DFT results

Within LDA, SnCd3Te4 (No. 166) is found to have a density of states within about 0.2 eV of the Fermi energy of 0.192 states/eV per atom.

Cu2Al (P4/nmm) was studied in r2SCAN, where its density of states within about 0.2 eV of the Fermi energy equals 0.358 states/eV per atom, its intraband plasma frequency ωp (isotropic average) equals 9.454 eV, its basal-plane Drude plasma energy ħω_p equals 9.982 eV, its free-carrier plasma energy in the c direction equals 8.300 eV, its (ρλ)_avg over directions equals 6.460 10⁻¹⁶ Ω m² and its basal-plane ρλ equals 5.759 10⁻¹⁶ Ω m².

PtRhV4 (No. 216) was studied in r2SCAN, where its density of states within about 0.2 eV of the Fermi energy equals 0.833 states/eV per atom.

Within vdW-DF3-opt2, BaNiGa2 (R-3m) (on the lattice of BaIrGa2) is found to have a density of states within about 0.2 eV of the Fermi energy of 0.814 states/eV per atom and an average vF of 4.078 10⁵ m/s.

Mg6Ir2Ag (P-3m1) was studied in HISS, where its density of states within about 0.2 eV of the Fermi energy equals 0.354 states/eV per atom.

Within PBEsol, Ni5Pt2(001) (No. 12) (17.0 Å thin film) is found to have a density of states within about 0.2 eV of the Fermi energy of 1.624 states/eV per atom, a spin polarisation near the Fermi level of -64.46 % and a maximum atom-resolved spin moment of 0.830 μ_B.

Within SCAN, fct PtFe is found to have a density of states within about 0.2 eV of the Fermi energy of 0.584 states/eV per atom, an average vF of 5.671 10⁵ m/s, a spin polarisation near the Fermi level of -52.94 % and a maximum atom-resolved spin moment of 3.240 μ_B. Measurements on it find an ordered moment of 2.8 μB (for Fe, by neutron diffraction, on a bulk sample).

Zn2Ir2TiZrMg2 (No. 115) was studied in rev-vdW-DF2, where its density of states within about 0.2 eV of the Fermi energy equals 0.721 states/eV per atom.

GaAgPdHf (No. 216) (in the HfPdCuGa lattice) was studied in HSE06, where its density of states within about 0.2 eV of the Fermi energy equals 0.244 states/eV per atom and its average vF equals 6.834 10⁵ m/s.

Mo4TaCo (No. 65) was studied in r2SCAN, where its density of states within about 0.2 eV of the Fermi energy equals 0.757 states/eV per atom, its spin polarisation near the Fermi level equals 10.76 % and its maximum atom-resolved spin moment equals 1.933 μ_B.

Al3Rh2Nb (No. 123) was studied in LDA, where its density of states within about 0.2 eV of the Fermi energy equals 0.398 states/eV per atom.

Within LDA, Cu4Ti3Co (No. 99) is found to have a density of states within about 0.2 eV of the Fermi energy of 1.055 states/eV per atom.